Simulation summary

| Crystal | Symmetry | Functional | Result | experiment |
|---|---|---|---|---|
| Sc₂Rh₄ZnIn | P4/mmm | r²SCAN | energy above hull 5 meV/atom; cohesive energy 5.08 eV/atom; states at Fermi level 0.33 per eV per atom; unenhanced Sommerfeld coefficient 6.24 mJ/(mol K²); density 9.09 g/cm³ | - |
| Mg2NiAu | Fm-3m | GGA-PBEsol | lowest optical phonon at the zone centre (negative if imaginary) 97.20 cm⁻¹; mean linear thermal expansion coefficient at 300 K 17.71 10⁻⁶/K; mean Grüneisen parameter at 300 K 2.042; heat capacity at constant pressure at 300 K 96.96 J/(mol K); entropy at 298.15 K 140.76 J/(mol K) | - |
| Ti4Ni2Pd3 | C2/m | r²SCAN | energy above hull 81 meV/atom; cohesive energy 4.92 eV/atom; states at Fermi level 0.89 per eV per atom; unenhanced Sommerfeld coefficient 18.90 mJ/(mol K²); density 8.03 g/cm³ | - |
| MgPd₂Cu₂ | C2/m | r²SCAN | energy above hull 84 meV/atom; cohesive energy 3.84 eV/atom; states at Fermi level 0.34 per eV per atom; unenhanced Sommerfeld coefficient 4.00 mJ/(mol K²); density 8.69 g/cm³ | - |
| Sr₂Ti₂O₅ | P4/mmm | r²SCAN | energy above hull 61 meV/atom; cohesive energy 6.20 eV/atom; states at Fermi level 0.19 per eV per atom; unenhanced Sommerfeld coefficient 4.14 mJ/(mol K²); density 4.97 g/cm³ | - |
| Ni₃AuN | Cmmm | r²SCAN | energy above hull 46 meV/atom; cohesive energy 4.43 eV/atom; states at Fermi level 0.68 per eV per atom; unenhanced Sommerfeld coefficient 7.95 mJ/(mol K²); density 11.58 g/cm³; formation energy with spin-orbit coupling -0.004 eV/atom | - |
| LaRhAsF | P4/nmm | PBEsol+DMFT | electronic heat capacity coefficient γ 5.268 mJ/(mol K²) | - |
| Zr₂Ir | I4/mcm | r2SCAN+DMFT at 600 K with a fixed double counting, paramagnetic | paramagnet's gap by DMFT 0.0 eV; mass enhancement by DMFT 1.00; electronic heat capacity coefficient γ by DMFT, per formula unit 7.5 mJ/(mol K²); largest instantaneous local moment along one axis by DMFT 1.31 μB; paramagnet's largest lasting local moment along one axis by DMFT 0.00 μB | band gap 0 eV (a metal, no gap), Sommerfeld coefficient 17.4 mJ/(mol K²) (by heat capacity, on a polycrystal) |